Simulation summary

1. BiMgIrO$_6$ (P-31c): r2SCAN maximum spin moment within an atomic sphere 0.82 Bohr magnetons
2. Ca$_3$EuTi$_4$O$_{12}$ (Pm): r2SCAN maximum spin moment within an atomic sphere 6.45 Bohr magnetons
3. MnSbSe$_2$I (C2/m): r²SCAN+rVV10 maximum spin moment within an atomic sphere 4.42 Bohr magnetons
4. TlFeCl3 (C2/m): r²SCAN+U+rVV10 maximum spin moment within an atomic sphere 3.47 Bohr magnetons
5. Ba$_2$BeUS$_5$ (Cmc2$_1$): r²SCAN+rVV10 maximum spin moment within an atomic sphere 1.88 Bohr magnetons, energy change from the most favourable altermagnetic order to the most favourable competing order -0.5 meV per magnetic atom
6. HfCo4As2 (P42/mnm): r2SCAN maximum spin moment within an atomic sphere 1.55 Bohr magnetons, energy change from the most favourable altermagnetic order to the most favourable competing order -32 meV per magnetic atom
7. Zn$_4$MnTe$_5$ (I-4): r²SCAN+rVV10 maximum spin moment within an atomic sphere 4.36 Bohr magnetons
8. Ni$_4$SnSe$_8$ (F-43m): r2SCAN maximum spin moment within an atomic sphere 0.67 Bohr magnetons, energy change from the most favourable altermagnetic order to the most favourable competing order -8.9 meV per magnetic atom
9. diaboleite (Pb2Cu(OH)4Cl2): r²SCAN+U+rVV10 maximum spin moment within an atomic sphere 0.72 Bohr magnetons
10. K3NaFe2O8 (P-3m1): r²SCAN+U maximum spin moment within an atomic sphere 1.41 Bohr magnetons
11. Mn$_2$Ir$_5$GeB$_2$ (P4/mbm): r2SCAN maximum spin moment within an atomic sphere 4.10 Bohr magnetons, energy change from the most favourable altermagnetic order to the most favourable competing order -60 meV per magnetic atom
12. YBiIrO$_6$ (P-31c): r2SCAN maximum spin moment within an atomic sphere 1.05 Bohr magnetons
13. Tl$_4$Y$_3$PuTe$_8$ (R-3m): r²SCAN+rVV10 maximum spin moment within an atomic sphere 4.99 Bohr magnetons
14. Cu2PuO2(PO4)2 (C2/m): r²SCAN+U maximum spin moment within an atomic sphere 1.67 Bohr magnetons
15. CaMnSn2Br8 (P2/m): r²SCAN+U+rVV10 maximum spin moment within an atomic sphere 4.57 Bohr magnetons
16. VPd$_9$Sb$_2$ (P4/mmm): r2SCAN maximum spin moment within an atomic sphere 1.91 Bohr magnetons
17. LiBaPuO$_5$ (C2/c): r²SCAN+U maximum spin moment within an atomic sphere 1.15 Bohr magnetons, mean spin-splitting energy over the uppermost 1 eV of the occupied bands 0.027 eV, average spin splitting in the lowest 1 eV of unoccupied states 0.012 eV, energy change from the most favourable altermagnetic order to the most favourable competing order -0.1 meV per magnetic atom
18. Ti$_3$Nb$_2$Zn$_3$ (Immm): r2SCAN maximum spin moment within an atomic sphere 0.84 Bohr magnetons
19. Sr$_2$EuOsO$_6$ (P2$_1$/c): r2SCAN maximum spin moment within an atomic sphere 6.03 Bohr magnetons, energy change from the most favourable altermagnetic order to the most favourable competing order -1.1 meV per magnetic atom
20. NaAuPaTe3 (P21/m): r²SCAN+rVV10 maximum spin moment within an atomic sphere 1.03 Bohr magnetons
21. BaCu(SeO$_3$)$_2$ (C2/c): r2SCAN maximum spin moment within an atomic sphere 0.66 Bohr magnetons, energy change from the most favourable altermagnetic order to the most favourable competing order -8.4 meV per magnetic atom
22. marcasite-type MnSb$_2$: r2SCAN maximum spin moment within an atomic sphere 3.55 Bohr magnetons, energy change from the most favourable altermagnetic order to the most favourable competing order -87 meV per magnetic atom; vs experiment: ordered moment 2.7 μB (for Mn, 4 K, powder neutron diffraction)
23. Na$_3$U$_2$NpS$_6$ (C2/m): r2SCAN maximum spin moment within an atomic sphere 3.69 Bohr magnetons
24. KCeZnTe$_3$ (Cmcm): r²SCAN+rVV10 maximum spin moment within an atomic sphere 1.05 Bohr magnetons